First-principles data

Formula & Space group & System & Method & Result & observed \\
\hline
trigonal PdTe$_{2}$ & P$\bar{3}$m1 & point defect N$_\text{Te}$, 1 in 18 & r2SCAN meta-GGA & lattice parameter a 4.004 Å; unit-cell parameter c 5.283 Å; average of the 3 shortest interatomic distances from the doping site 2.134 Å; volumetric strain based on volume per atom -2.075 % & - \\
trigonal CsAgSnCl$_{6}$ & P312 & - & r2SCAN meta-GGA & lattice parameter a 6.840 Å; unit-cell parameter c 7.695 Å; volumetric mass density 3.048 g/cm³; nearest-neighbor distance averaged over all atoms 2.605 Å; minimum first-shell distance around Ag 2.754 Å; longest Ag–neighbour distance in the first coordination sphere 2.754 Å & - \\
monoclinic ZrCl$_{4}$ & P2/c & - & r2SCAN meta-GGA & lattice parameter a 6.505 Å; unit cell dimension b 7.602 Å; unit-cell parameter c 6.286 Å; angle β between lattice vectors a and c 108.31 deg & a = 6.361, b = 7.407, c = 6.256 Å (X-ray diffraction, on the paper's own axes) \\
tetragonal MgAg$_{2}$GeO$_{4}$ & I$\bar{4}$ & - & r2SCAN meta-GGA & lattice parameter a 5.055 Å; unit-cell parameter c 8.597 Å & - \\
trigonal Cd$_{3}$Sn$_{3}$S$_{2}$Se$_{4}$ & P$\bar{3}$m1 & - & DFT (PBEsol) & lattice parameter a 4.033 Å; unit-cell parameter c 19.86 Å; volumetric mass density 6.374 g/cm³; nearest-neighbor distance averaged over all atoms 2.838 Å & - \\
monoclinic Se$_{2}$S & P2$_{1}$ & at 2 GPa & r2SCAN+D3(BJ) & lattice parameter a 3.888 Å; unit cell dimension b 7.864 Å; unit-cell parameter c 4.732 Å; volumetric mass density 4.363 g/cm³; nearest-neighbor distance averaged over all atoms 2.219 Å; minimum first-shell distance around Se 2.211 Å & - \\
alpha-V$_{2}$O$_{5}$ & Pmmn & point defect Re$_\text{V}$, 1 in 8 & r2SCAN meta-GGA & lattice parameter a 3.606 Å; volumetric strain based on volume per atom -1.202 % & - \\
In4GaPAs4 & Cm & Sb substituting for As (site 4 of 4), 12.5% Sb & r2SCAN meta-GGA & lattice parameter a 14.10 Å; unit cell dimension b 4.257 Å; unit-cell parameter c 10.45 Å; average of the 4 shortest interatomic distances from the doping site 2.738 Å; volumetric strain based on volume per atom 2.220 % & - \\